DFT results

## chromium(III) chloride in C2/m
r²SCAN0 results
calculated least direct gap: 5.29 eV
experimental value: optical gap = 3.1 eV (monoclinic layered, optical transmission)

## Ca2BiVO6 in Cmc21
HSE06 hybrid DFT results
calculated least direct gap: 4.22 eV
calculated band gap with spin-orbit coupling: 4.03 eV
calculated least direct gap with spin-orbit coupling: 4.05 eV

## Zn2GeO4 in R-3
PBE0 results
calculated least direct gap: 4.78 eV
experimental value: band gap = 4.4 eV (powder, diffuse reflectance)

## MgHfTeO6 in P42nm
HSE06 hybrid DFT results
calculated least direct gap: 4.68 eV

## BaLu<sub>6</sub>Ge<sub>7</sub>O<sub>24</sub> in P2<sub>1</sub>/m
HSE06 hybrid DFT results
calculated least direct gap: 5.54 eV
calculated band gap with spin-orbit coupling: 5.44 eV

## Li<sub>3</sub>MgRh<sub>2</sub>O<sub>6</sub> in C2/m
HSE06 hybrid DFT results
calculated least direct gap: 0.98 eV

## Fr<sub>4</sub>PoSe in P4/mmm
HSE06 hybrid DFT results
calculated least direct gap: 1.82 eV
calculated band gap with spin-orbit coupling: 1.41 eV
calculated least direct gap with spin-orbit coupling: 1.41 eV

## C<sub>6</sub>H<sub>14</sub>O<sub>5</sub> in P2<sub>1</sub>
r²SCAN+rVV10 results
calculated least direct gap: 5.98 eV

## gallium telluride in C2/m
r²SCAN+rVV10 results
calculated least direct gap: 0.98 eV
calculated band gap with spin-orbit coupling: 0.11 eV
experimental value: GaTe (P63/mmc): smallest direct gap = 1.45 eV (film, optical transmission); GaTe (layered, C2/m): band gap = 1.8 eV (0 K)

## BaPbHf<sub>2</sub>S<sub>6</sub> in Pmn2<sub>1</sub>
HSEsol results
calculated least direct gap: 1.91 eV
calculated band gap with spin-orbit coupling: 1.70 eV
density: 6.40 g/cm³
energy above competing phases: 33 meV/atom

## KLuMg<sub>6</sub>Se<sub>2</sub>S<sub>6</sub> in R-3m
HSE06 hybrid DFT results
calculated least direct gap: 2.92 eV
density: 3.06 g/cm³
energy above competing phases: 41 meV/atom

## Na<sub>4</sub>Be(NH<sub>2</sub>)<sub>6</sub> in Fdd2
HSE06 hybrid DFT results
calculated least direct gap: 3.67 eV
calculated band gap with spin-orbit coupling: 3.67 eV

## ordered RbI<sub>0.25</sub>Br<sub>0.5</sub>Cl<sub>0.25</sub> in Imma
r²SCAN+rVV10 results
calculated least direct gap: 4.52 eV
calculated band gap with spin-orbit coupling: 4.30 eV

## AgNiNpO<sub>6</sub> in P-31c
HSE06 hybrid DFT results
calculated least direct gap: 0.26 eV

## Sr<sub>2</sub>GaAlSe<sub>5</sub> in Cmc2<sub>1</sub>
HSE06 hybrid DFT results
calculated least direct gap: 2.27 eV
calculated band gap with spin-orbit coupling: 2.18 eV

## EuZnPH in P63mc
HSE06 hybrid DFT results
calculated least direct gap: 0.84 eV

## La<sub>5</sub>PdSe<sub>8</sub> in I-4
HSE06 hybrid DFT results
calculated least direct gap: 1.68 eV

## C16H30CrO4P2 in P-1
HSE06 hybrid DFT results
calculated least direct gap: 4.37 eV
calculated band gap with spin-orbit coupling: 4.36 eV

## Sr<sub>5</sub>GeAs<sub>2</sub> in P-1
HSE06 hybrid DFT results
calculated least direct gap: 0.18 eV
density: 4.07 g/cm³

## tantalum pentoxide in C2
r²SCANh results
calculated least direct gap: 4.23 eV
calculated band gap with spin-orbit coupling: 3.69 eV
density: 9.42 g/cm³
energy above competing phases: 423 meV/atom
experimental value: Ta2O5 (Amm2): band gap = 4.0 eV (powder, diffuse reflectance); Ta2O5 (phase not stated): band gap = 3.9 eV; Ta2O5 (rhombic): density = 8.2 g/cm³

## CsIn5S8 in C2/m
HSE06 hybrid DFT results
calculated least direct gap: 2.46 eV

## Cs<sub>2</sub>Cu<sub>2</sub>TiS<sub>4</sub> in P4<sub>2</sub>/mcm
HSE06 hybrid DFT results
calculated least direct gap: 2.96 eV
calculated band gap with spin-orbit coupling: 2.53 eV

## Ba<sub>4</sub>Sb<sub>2</sub>O in I4mm
HSE06 hybrid DFT results
calculated least direct gap: 1.19 eV
calculated band gap with spin-orbit coupling: 0.99 eV
density: 5.25 g/cm³
energy above competing phases: -46 meV/atom

## ordered CdTe<sub>0.5</sub>S<sub>0.5</sub> in I-42d
GW (G0W0 from r²SCAN) results
calculated least direct gap: 1.84 eV
quasiparticle weight at valence top: 0.77
quasiparticle weight at conduction bottom: 0.80
calculated band gap with spin-orbit coupling: 1.72 eV
calculated least direct gap with spin-orbit coupling: 1.72 eV